Computed values

Task: estimate the r2SCAN+rVV10 result for K3Y3PuSe8 [R-3m].
Answer: E_f -1.94 eV/atom

Task: estimate the r2SCAN+rVV10 result for triclinic C14H11BrClNO [P-1].
Answer: E_f -0.08 eV/atom

Task: estimate the DFT-r2SCAN result for monoclinic InAl2Ga3PAs5 [Cm].
Answer: E_f -0.50 eV/atom

Q: What does DFT-r2SCAN give for hexagonal LiCaOCl [P6_3mc]?
A: The E_f is -2.58 eV/atom.

Task: estimate the DFT-r2SCAN result for orthorhombic strontium thorium osmium boride (SrThOs4B4) [F222].
Answer: E_f -0.43 eV/atom

Q: What does DFT-r2SCAN give for trigonal lanthanum yttrium sulfide (La2YS3) [P-3m1]?
A: The E_f is -2.38 eV/atom.

Task: estimate the DFT-PBEsol result for rhombohedral NaIH6 [R-3m].
Answer: E_f 0.68 eV/atom

Q: What does DFT-r2SCAN give for tetragonal Ca4MgAg3 intermetallic [P4/mmm]?
A: The E_f is -0.20 eV/atom.

Task: estimate the revPBE result for orthorhombic LiClO4 [Pnma].
Answer: E_f -0.41 eV/atom
When it is measured, the formation enthalpy is -380.3 kJ/mol, or -0.6569 eV/atom (powder, 298.15 K, solution calorimetry).

Q: What does DFT-PBEsol give for monoclinic NbWCN [Pm]?
A: The E_f is -0.69 eV/atom.

Q: What does DFT-r2SCAN give for Ti4S3O3 [C2] (remark: doubtful)?
A: The E_f is -2.23 eV/atom.

Task: estimate the DFT-r2SCAN result for tetragonal Ag3SbO4 [P4_122].
Answer: E_f -0.77 eV/atom

Q: What does DFT-HSE06 give for monoclinic Na2Al2OSe3 [C2]?
A: The E_f is -1.52 eV/atom.

Q: What does AM05 give for triclinic ZnInGaS3Te [P1] (remark: doubtful: it includes the strain energy of another functional's geometry)?
A: The E_f is -0.55 eV/atom.

Task: estimate the DFT-r2SCAN result for tetragonal calcium zirconium cobalt phosphide (CaZrCo4P4) [P4/mmm].
Answer: E_f -0.89 eV/atom

Task: estimate the r2SCAN+U result for monoclinic CeZnB5O10 [P2_1/c].
Answer: E_f -2.81 eV/atom

Q: What does PET-OMAD-S (machine-learned potential) give for hexagonal CaRh3SiGe [P-6m2]?
A: The E_f is -0.84 eV/atom.

Q: What does DFT-r2SCAN give for cubic Zn4SeS3 [P-43m]?
A: The E_f is -0.94 eV/atom.

Q: What does r2SCAN+rVV10 give for CuPO3 [Pbcm]?
A: The E_f is -1.65 eV/atom.

Task: estimate the DFT-r2SCAN result for monoclinic potassium barium tungsten oxide (KBa2WO6) [P2_1/c].
Answer: E_f -2.52 eV/atom

Q: What does r2SCAN+U give for CaNiMoO6 [P-1]?
A: The E_f is -2.00 eV/atom.

Q: What does TM give for rhombohedral Au6CuSn12 intermetallic [R-3] (remark: doubtful: it includes the strain energy of another functional's geometry)?
A: The E_f is -0.08 eV/atom.

Q: What does DFT-r2SCAN give for a random mixed crystal of Hf3Ge1.5Si0.5 [P4/mbm]?
A: The E_f is -0.78 eV/atom.

Task: estimate the BEEF-vdW result for calomel (HgCl).
Answer: E_f -0.58 eV/atom
As measured, HgCl (I4/mmm) has a formation enthalpy of -262 kJ/mol for Hg2Cl2 (calorimetry).